GGA-PBEsol gives cubic cesium cadmium chloride (at 1 GPa) a lowest optical phonon at the zone centre (negative if imaginary) of 46.41 cm⁻¹.
GGA-PBEsol gives trigonal Nb2ZrCN2 (space group P3m1, No. 156) a lowest optical phonon at the zone centre (negative if imaginary) of 132.0 cm⁻¹.
EAM (force field) predicts that hcp rhenium (space group P63/mmc, No. 194) (-2.4% biaxial strain in the (0001) plane) has a lowest optical phonon at the zone centre (negative if imaginary) of 119.9 cm⁻¹.
PET-OMAD-S (machine-learned potential) gives LaPO4 (space group I41/amd) a lowest optical phonon at the zone centre (negative if imaginary) of 70.02 cm⁻¹.
PET-OMat-S (machine-learned potential) predicts that TiMoN (space group P3m1) has a lowest optical phonon at the zone centre (negative if imaginary) of 169.6 cm⁻¹.
PET-OMat-S (machine-learned potential) predicts that orthorhombic ordered Hf0.6Ti0.4N (space group Immm, No. 71) has a lowest optical phonon at the zone centre (negative if imaginary) of 107.9 cm⁻¹.
GGA-PBEsol predicts that NaSi2N3 (space group Cmc21) (-0.8% uniaxial strain along [010]) has a lowest optical phonon at the zone centre (negative if imaginary) of 198.9 cm⁻¹, a mean electronic relative permittivity of 4.201 and a long-wavelength refractive index (mean over directions) of 2.050.
GGA-PBEsol predicts that orthorhombic VNbCN (space group Pmm2, No. 25) has a lowest optical phonon at the zone centre (negative if imaginary) of 219.8 cm⁻¹.
PET-OMat-S (machine-learned potential) predicts that hcp cadmium has a lowest optical phonon at the zone centre (negative if imaginary) of 35.01 cm⁻¹.
r²SCAN gives W2IrAg (space group Pmm2) a lowest optical phonon at the zone centre (negative if imaginary) of 81.63 cm⁻¹.
PET-OMat-S (machine-learned potential) predicts that hexagonal PtTe (space group P-6m2, No. 187) has a lowest optical phonon at the zone centre (negative if imaginary) of 60.41 cm⁻¹.
PET-OMat-S (machine-learned potential) gives hexagonal lithium phosphide (+1% biaxial strain in the (0001) plane) a lowest optical phonon at the zone centre (negative if imaginary) of 120.6 cm⁻¹.
GGA-PBEsol predicts that cubic BaF2 (space group Fm-3m) (-1% biaxial strain in the (111) plane) has a lowest optical phonon at the zone centre (negative if imaginary) of 182.9 cm⁻¹, a mean lattice thermal conductivity at 300 K of 7.482 W/(m K), a lattice thermal conductivity across the c axis at 300 K of 7.634 W/(m K), a lattice thermal conductivity along the c axis at 300 K of 7.178 W/(m K) and a mean lattice thermal conductivity at 300 K with a single isotope of each element of 7.503 W/(m K). As measured, unstrained BaF2 (Fm-3m) has a thermal conductivity of 11.7 W/(m K). As measured, unstrained BaF2 (cubic, Fm-3m) has a thermal conductivity of 11.7 W/(m K) (286 K).
GGA-PBEsol predicts that anatase TiO2 (space group I41/amd) (at 1.5 GPa) has a lowest optical phonon at the zone centre (negative if imaginary) of 144.2 cm⁻¹, a mean lattice thermal conductivity at 300 K of 9.964 W/(m K), a lattice thermal conductivity across the c axis at 300 K of 11.96 W/(m K), a lattice thermal conductivity along the c axis at 300 K of 5.965 W/(m K) and a mean lattice thermal conductivity at 300 K with a single isotope of each element of 9.996 W/(m K). When TiO2 (I41/amd) is measured, the thermal conductivity is 13.9 W/(m K) (film, 345 nm, in the basal plane, 295 K, beam-offset time-domain thermoreflectance) and the thermal conductivity is 4.3 W/(m K) (film, 345 nm, along c, 295 K, time-domain thermoreflectance). When TiO2 (anatase, I41/amd) is measured, the thermal conductivity is 5.7 W/(m K) (300 nm polycrystalline sputtered film, through-thickness, electrical conductivity below 3 S/m, pulsed light heating thermoreflectance).
r²SCAN predicts that rhombohedral HfNbC2 (space group R-3m, No. 166) has a lowest optical phonon at the zone centre (negative if imaginary) of 143.8 cm⁻¹.
SevenNet-0 (machine-learned potential) predicts that zinc-blende AlAs (space group F-43m) (+3% uniaxial strain along [001]) has a lowest optical phonon at the zone centre (negative if imaginary) of 280.9 cm⁻¹.
Stillinger-Weber (force field) predicts that rhombohedral ordered Cd0.4Hg0.2Zn0.4S (space group R3m, No. 160) has a lowest optical phonon at the zone centre (negative if imaginary) of 44.71 cm⁻¹.
GGA-PBEsol gives hexagonal YGa2 (space group P6/mmm, No. 191) (+1.2% biaxial strain in the (0001) plane) a lowest optical phonon at the zone centre (negative if imaginary) of 35.62 cm⁻¹.
PET-OMat-S (machine-learned potential) predicts that cubic WMoSi (space group F-43m, No. 216) has a lowest optical phonon at the zone centre (negative if imaginary) of 179.3 cm⁻¹.
PET-OMAD-S (machine-learned potential) predicts that AuCu3-type ScIn3 (space group Pm-3m, No. 221) (on the lattice of YIn3) has a lowest optical phonon at the zone centre (negative if imaginary) of 76.91 cm⁻¹.
GGA-PBEsol predicts that tetragonal ordered Ta0.5Nb0.5Ag (space group P4/mmm, No. 123) has a lowest optical phonon at the zone centre (negative if imaginary) of 93.94 cm⁻¹, a resistivity from phonons at 300 K (in the basal plane) of 13.41 μΩ cm and an electrons' mean free path at 300 K of 4.549 nm.
GGA-PBEsol predicts that trigonal CaMg2Sb2 (space group P-3m1, No. 164) (-1% biaxial strain in the (0001) plane) has a lowest optical phonon at the zone centre (negative if imaginary) of 78.73 cm⁻¹, a mean lattice thermal conductivity at 300 K of 5.300 W/(m K), a lattice thermal conductivity across the c axis at 300 K of 5.224 W/(m K), a lattice thermal conductivity along the c axis at 300 K of 5.450 W/(m K) and a mean lattice thermal conductivity at 300 K with a single isotope of each element of 5.358 W/(m K). Measurements on unstrained CaMg2Sb2 (P-3m1) find a thermal conductivity of 4.55 W/(m K) (polycrystal, 295 K, laser flash).
r²SCAN predicts that VMoC (space group I-4m2) has a lowest optical phonon at the zone centre (negative if imaginary) of 141.9 cm⁻¹.
GGA-PBEsol gives VTaCN (space group P-6m2) a lowest optical phonon at the zone centre (negative if imaginary) of 211.9 cm⁻¹.